r²SCAN gives tetragonal Li$_{4}$CoFeS$_{4}$ (lithium cobalt iron sulfide) (I-4) a net magnetization of 0.10 μ_B/atom.
HSE gives Ba2VO3 (C2/m) a net magnetization of 0.00 μ_B/atom.
r²SCAN predicts that Cr2Ir (Fd-3m) has a net magnetization of 0.00 μ_B/atom.
r²SCAN predicts that tetragonal O$_{8}$PVY$_{2}$ (I-4m2) has a net magnetization of 0.00 μ_B/atom.
HSE predicts that cubic intermetallic Mn$_{2}$CoSn (F-43m) (-1% biaxial strain in the (111) plane) (remark: doubtful: the run may have ended in a false, metastable or unconverged electronic or spin state) has a net magnetization of 2.26 μ_B/atom. In the lab, unstrained Mn2CoSn (F-43m) shows a saturation moment per atom of 0.745 μB (polycrystal, 5 K, SQUID).
r2SCAN+U predicts that rhombohedral GaVF$_{6}$ (gallium vanadium fluoride) (R-3) has a net magnetization of 0.25 μ_B/atom.
r2SCAN+U+rVV10 gives monoclinic Sr$_{4}$V$_{4}$O$_{11}$ (strontium vanadium oxide) (C2) a net magnetization of 0.00 μ_B/atom.
r²SCAN predicts that hexagonal Sc$_{6}$CuSe$_{2}$ (scandium copper selenide) (P-62m) has a net magnetization of 0.07 μ_B/atom.
r²SCAN gives CrMnSi2 (P21) a net magnetization of 0.75 μ_B/atom.
r²SCAN gives orthorhombic Ca$_{3}$Au$_{2}$Ge$_{3}$ (calcium gold germanide) (Cmcm) a net magnetization of 0.00 μ_B/atom.
r²SCAN predicts that DyIr₂Si₂ (dysprosium iridium silicide) (I4/mmm) (remark: 4f moments left out) has a net magnetization of 0.00 μ_B/atom.
LDA gives tetragonal ScCrO$_{4}$ (scandium chromium oxide) (I4$_{1}$/amd) (started as I41/amd) a net magnetization of 0.16 μ_B/atom.
LDA (VWN) gives cubic intermetallic Mn$_{2}$IrIn (F-43m) a net magnetization of 0.27 μ_B/atom.
r2SCAN+rVV10 predicts that SrCr4Se8 (R-3m) has a net magnetization of 0.81 μ_B/atom.
r²SCAN predicts that Mg3Ga2O4 (R-3m) has a net magnetization of 0.00 μ_B/atom.
r2SCAN+rVV10 predicts that tetragonal intermetallic CrCoPt$_{6}$ (P4mm) (-1% biaxial strain in the (001) plane) has a net magnetization of 0.00 μ_B/atom.
r²SCAN predicts that monoclinic GaRhO$_{4}$ (gallium rhodium oxide) (P2$_{1}$/c) has a net magnetization of 0.00 μ_B/atom.
r²SCAN predicts that tetragonal K$_{4}$RuO$_{4}$ (potassium ruthenium oxide) (I4/m) has a net magnetization of 0.00 μ_B/atom.
r2SCAN+rVV10 gives Ag3ThBr8 (R-3m) a net magnetization of 0.08 μ_B/atom.
r²SCAN gives trigonal Ge$_{2}$La$_{6}$NiS$_{14}$ (P3) a net magnetization of 0.09 μ_B/atom.
r²SCAN gives orthorhombic LaUPu$_{2}$O$_{8}$ (lanthanum uranium plutonium oxide) (Pmmm) a net magnetization of 0.75 μ_B/atom.
r2SCAN+rVV10 predicts that triclinic C$_{16}$H$_{8}$Cl$_{2}$N$_{6}$NiO$_{4}$ (P-1) has a net magnetization of 0.05 μ_B/atom.
PBEsol+SOC gives C16H24I4CuN2 (C2) a net magnetization of 0.02 μ_B/atom.
r²SCAN predicts that CsTlO2 (P63/mmc) has a net magnetization of 0.00 μ_B/atom.